Calculated properties

compound, space group, method, theoretical Eg [eV], lab value
α-BiBr, C2/m, HSE06, 1.07, "band gap 0.26 eV (4.2 K, scanning tunnelling spectroscopy away from step edges)"